[r2SCAN+rVV10 shifted to the HSE06 gap] FrB3H8 [Cmcm]: RI at 589 nm (along a) = 1.63, refractive index at 589 nm for light polarized along b = 1.67, refractive index at 589 nm for light polarized along c = 1.70
[r2SCAN+rVV10] C16H20NiO10 [P-1]: ∂Eg/∂p = -81.7 meV/GPa, calculated volume deformation potential of the band gap aV = 1.52 eV, bulk modulus B = 18.6 GPa
[LDA] zinc-blende ZnTe: long-wavelength transverse optical (TO) phonon frequency = 188 cm⁻¹; vs measured: zone-centre TO phonon = 177 cm⁻¹ (sphalerite)
[r²SCAN] NaTaO3 [Cmcm], neutral O vacancy (site 3 of 3), 40-atom cell, from the pure elements: E_f = 6.61 eV
[r2SCAN+SOC] Rb6OBr4 [R-3c], holes (remark: The holes are so heavy that they may hop rather than move in bands, which the calculation assumes): Seebeck coefficient at 900 K and a carrier concentration of 1e+18 cm⁻³ = 822 μV/K, Seebeck coefficient at 900 K and a carrier concentration of 1e+19 cm⁻³ = 623 μV/K, Seebeck coefficient at 900 K and a carrier concentration of 1e+20 cm⁻³ = 424 μV/K, Seebeck coefficient at 900 K and a carrier concentration of 1e+21 cm⁻³ = 221 μV/K
[PBEsol] LaAlSi [I41md]: mass density = 4.834 g/cm3, average nearest-neighbor distance = 2.702 Å, a = 4.270 Å, unit-cell edge length c = 14.61 Å, ⟨d⟩ from the Si site to its 3 NNs = 2.451 Å; vs measured: a = 4.308, c = 14.662 Å (body-centered tetragonal, LaPtGe-type, powder x-ray diffraction)
[HSE06] SrSnO3 [Imma], Sn 3d5/2 core level: binding energy EB (E_VBM = 0) = 480.83 eV
[r2SCAN with HSE06 band edges] Ba2CaPd3O6 [Fmmm], Pd vacancy, site 16n at 0.16 0 0.15 (remark: further charges may be stable): zero-phonon energy for electron capture at a centre of charge -1 = 2.32 eV, dFC (electron capture, initial charge state -1) = 0.57 eV, mean energy of the phonons coupled to electron capture by a center of charge -1 = 56 meV, lower-bound Huang-Rhys factor for capture of an electron by the defect with charge -1 = 10.1, classical electron capture barrier for charge state -1 = 1.34 eV, emission peak energy for radiative electron capture in charge state -1 = 1.75 eV
[DD-RSH-CAM] C2H8ClNOGe [P-1], at 4.5 GPa: calculated band gap = 7.45 eV
[r²SCAN] SrBe2Si2O7 [Pmn21] (remark: without LO-TO splitting): highest-frequency Γ mode without LO–TO splitting = 1059 cm⁻¹
[r²SCAN] ordered W0.1Mo0.9 [P4/mmm]: bare conduction-electron plasma energy Ep = 7.94 eV, minimum principal-axis bare plasma energy ħω_p,min = 7.68 eV, first (lowest) plasmon energy = 11.02 eV, αs (opaque sample) = 34 %, visible light transmittance of a 10 nm film = 14 %, width of the photon-energy range with hyperbolic dispersion = 0.00 eV
[r²SCAN] Na3AlP2 [Ibam]: average vibrational frequency of the sodium atoms = 149 cm⁻¹, average vibrational frequency of the aluminum atoms = 290 cm⁻¹, average vibrational frequency of the phosphorus atoms = 233 cm⁻¹
[dielectric-dependent PBE0] amorphous Ta0.7Lu0.3O2.2 on SiGe (remark: a learned potential made the glass; this method failed its lab check): calculated insulator bandgap Eg = 5.597 eV
[r2SCAN+rVV10] Ba2AuN [R-3m]: elastic constant C11 = 61.4 GPa, elastic constant C12 = 30.7 GPa, elastic constant C13 = 31.0 GPa, elastic constant C33 = 83.0 GPa, elastic constant C44 = 26.7 GPa, elastic constant C14 = 9.5 GPa
[r²SCAN] IrAl3 [P42/mnm]: real relative permittivity (n² − k²) at 633 nm = 12, imaginary part of the relative permittivity at 633 nm = 24
[HSE06] HgCrSeO6 [C2]: calculated band gap = 2.39 eV
[r²SCAN] MgIrBi [F-43m]: imaginary part of the interband dielectric function at 0.5 eV = 16, imaginary part of the interband dielectric function at 0.75 eV = 16, imaginary part of the interband dielectric function at 1 eV = 28, imaginary part of the interband dielectric function at 1.25 eV = 24, imaginary part of the interband dielectric function at 1.5 eV = 15, imaginary part of the interband dielectric function at 2 eV = 15
[r²SCAN] VCrC [Fdd2]: Cr NQCC (absolute value) = 12.8 MHz, highest-frequency Cr NQR line = 7.32 MHz, electric field gradient (EFG) Vzz at carbon nuclei = -0.57 ×10²¹ V/m², asymmetry parameter η of the C EFG tensor = 0.58
[r²SCAN] Y6Ag5Bi [Immm]: DOS at EF with SOC = 0.69 per eV per atom
[MS-B86bl] Mg5STe4 [R3m]: calculated band gap = 2.52 eV
[r2SCAN+rVV10 and r2SCAN] SrLaPS [R3m]: mean energy of the longitudinal polar phonons = 36 meV
[a fit to the RPA's screening (on r2SCAN's bands)] ScBO3 [Cmcm]: range-separation parameter μ = 1.45 Å⁻¹
[r2SCAN+rVV10] C6H34B20N2O2 [P-1]: effective mass of electrons = 27.00 mₑ
[r2SCAN+rVV10] Cs3Ce3PaSe8 [R-3m]: calculated band gap = 0.72 eV
[r²SCAN] KTlCu2BrCl3 [P1]: hole effective mass (harmonic mean over directions) = 1.803 mₑ, frequency of the highest optical mode at Γ in the computed cell = 376.9 cm⁻¹, mixing enthalpy with respect to I222 KTlCu2Cl4 and I222 KTlCu2Br4 = 2.906 meV atom⁻¹
[HSE06] C14H14O4 [P21]: calculated direct gap Eg^dir = 5.08 eV, calculated band gap including spin-orbit coupling = 4.98 eV
[r2SCAN+rVV10] Ba2AuUS5 [Cmc21]: μ0M = 0.068 T, spin polarisation P(EF) = 55 %
[r²SCAN] Ag2SiS3 [P21/c]: frequency of the most intense IR-active phonon = 551 cm⁻¹, integrated molar absorption coefficient of the strongest IR band = 613 km/mol, IR intensity summed over all modes = 1775 km/mol, highest polar longitudinal optical phonon frequency = 592 cm⁻¹
[r2SCAN+rVV10] cubic LaRu2(110)/α-Li3N(10-10) interface (remark: this method failed a lab check: work of separation): W_sep = 1.82 J m-2
[r²SCAN] MgCr2O7 [P21]: hole effective mass at 6° from the a* axis = 7.2 mₑ, effective mass of holes in the b direction = 7.3 mₑ, hole effective mass at 6° from the c axis = 26 mₑ
[r²SCAN] Y3Mg3PdPtCu [P-6]: real relative permittivity (n² − k²) at 633 nm = -9.4, imaginary part of the relative permittivity at 633 nm = 18
[r²SCAN] LaTlInBiSe4 [P2/m]: volume per atom = 31.1 A^3/atom